| Formula | Symmetry | System | expt. | Functional | Remark | Atomic volume [Å3/atom] |
|---|---|---|---|---|---|---|
| hexagonal PbAuY | P6₃/mmc, no. 194 | - | PbAuY (F-43m): volume = 25.39 Å³/atom (diffraction) | SevenNet-0 (machine-learned potential) | doubtful: it relaxed to a cell whose proportions differ from the given one's by over 8% | 24 |
| rhombohedral TaCu₃Se₃Te | R3m, no. 160 | - | - | vdW-DF-C09 | - | 23 |
| In0.756Al0.244As | F-43m | random alloy | - | r2SCAN+rVV10 | - | 27 |
| monoclinic Pd₂Ni₂Zr₂HfAs₄ | Pm, no. 6 | - | - | r2SCAN | - | 17 |
| orthorhombic ErAsSe | Pnma, no. 62 | - | - | r2SCAN+rVV10 | - | 21 |
| monoclinic ScYNaKTe₄ | P2/m, no. 10 | - | - | r2SCAN | - | 33 |
| PbCdAs2O7 | P-1 | - | - | r2SCAN | - | 14 |
| cubic GaRhFeZr | F-43m, no. 216 | +1.5% biaxial strain in the (001) plane | - | MACE-MPA-0 (machine-learned potential) | - | 15 |
| tetragonal AlWNbTi | I-4m2, no. 119 | - | - | SevenNet-0 (machine-learned potential) | - | 17 |
| hexagonal Zn₂CaO₃ | P6₃mc, no. 186 | - | - | PET-MAD-S 1.6 (machine-learned potential) | - | 14 |
| monoclinic PbB₂Br₈ | C2/c, no. 15 | - | - | r2SCAN+rVV10 | - | 29 |
| rhombohedral Be₄Au₃Pd | R3, no. 146 | - | - | r2SCAN | - | 13 |
| monoclinic Be₂CdF₆ | C2/c, no. 15 | - | - | r2SCAN | - | 13 |
| monoclinic Zn₄Cd₃Te₇ | Cm, no. 8 | - | - | HSE06 | - | 32 |
| cubic SnRuCo₂ | Fm-3m, no. 225 | - | - | rMS-RPBEl | - | 14 |
| hexagonal Al₁₂Pd₇Sr₂ | P-6, no. 174 | - | - | r2SCAN | - | 17 |
| tetragonal Na₂K₂SSe | P4mm, no. 99 | - | - | LDA | - | 25 |
| tetragonal NiPd₂RuGe₂ | P-4m2, no. 115 | - | - | HSE06 | - | 14 |
| monoclinic MoO₂ | P2₁/c, no. 14 | - | volume = 10.96 Å³/atom (diffraction) | r2SCAN | - | 11 |
| Rh₁.₅Fe₀.₅MnAl | Fm-3m, no. 225 | chemically disordered alloy | - | r2SCAN | - | 13 |
| tetragonal B₂PAs | I-42d, no. 122 | - | - | vdW-DF2 | - | 13 |
| tetragonal Sn₂Rh | I4/mcm, no. 140 | +2% biaxial strain in the (001) plane | unstrained Sn2Rh (I4/mcm): volume = 19.25 Å³/atom (diffraction) | PBEsol | - | 20 |
| rhombohedral HfLa₂O₄ | R3m, no. 160 | - | - | r2SCAN | - | 18 |
| monoclinic PaNaGeO₅ | C2/c, no. 15 | - | - | r2SCAN | - | 15 |